DFT results

Within HSE06+SOC, conduction electrons in Ga2Th (space group No. 141) is found to have a peak τ-scaled power factor σS²/τ at 300 K of 69 ×10¹⁰ W/(m K² s), a peak τ-scaled power factor σS²/τ at 600 K of 140 ×10¹⁰ W/(m K² s) and a peak τ-scaled power factor σS²/τ at 900 K of 160 ×10¹⁰ W/(m K² s). La3Mg3In8 (space group Immm) was studied in r2SCAN, where its plasma energy ħω_p equals 3.0 eV, its RMS Fermi speed equals 0.51 ×10⁶ m/s, its spin-summed Fermi-level DOS equals 0.34 per eV per atom, its λe-ph equals 0.34, its transport electron-phonon coupling constant equals 0.35 and its phonon energy at which the cumulative transport electron-phonon coupling reaches half its total equals 9.7 meV. Within r2SCAN, HfMgN2 (space group No. 166) (at 600 kelvin) is found to have a lattice contribution to the thermal conductivity parallel to a of 9.4 W/(m·K), a κL,b of 9.4 W/(m·K) and a phonon thermal conductivity parallel to c of 5.5 W/(m·K). Within r2SCAN+SOC, CsCuS4 (space group No. 19) (remark: The holes are so heavy that they may hop rather than move in bands, which the calculation assumes) is found to have an intrinsic Seebeck coefficient at 900 K of -437 μV/K. As measured, FeCr2O4 (Fd-3m) has a volume of 10.50 Å³/atom (diffraction). chromite (FeCr2O4) was studied in MS2, where its atomic volume equals 10.4 A^3/atom. LiSe2Y (space group No. 166) (using the LiYS2 cell parameters) was studied in DSH, where its calculated minimum direct band gap equals 3.464 eV. Ga4SnSb2Te (space group I-42m) was studied in r2SCAN, where its formation energy per atom equals -0.21 eV atom⁻¹. Within r2SCAN, F4O5Sr3Ti2 (space group No. 139) (remark: has imaginary modes) is found to have a maximum imaginary frequency in the phonon spectrum (given as negative) of -165 1/cm, a max. phonon frequency of 841 1/cm and a zone-center wavenumber νLO of the highest longitudinal mode of 824 1/cm. Na4Ga3Ge3O12(BH4) (space group P-43n) was studied in r2SCAN, where its number of electrons in occupied 4s states per Ga atom equals 0.5, its occupied Ga 4s band centre relative to the VBM equals -5.20 eV, its number of electrons in occupied 4p states per Ga atom equals 0.8, its occupied Ga 4p band centre relative to the VBM equals -2.77 eV, its number of electrons in occupied 4s states per Ge atom equals 0.5 and its occupied Ge 4s band centre relative to the VBM equals -6.35 eV. Within r2SCAN+U, K4Np3O12Sr (space group No. 229) is found to have an atomic volume of 16.1 A^3/atom. The (11-20) surface of La3FeAlS7 (space group P63) (ending in La over La) was studied in r2SCAN, where its magnetization integrated within the sphere around each topmost Fe atom equals 3.27 μ_B. Within r2SCAN, Hf3NbFe4 (space group P4/mmm) is found to have a largest sphere-integrated spin magnetic moment of 1.51 μ_B.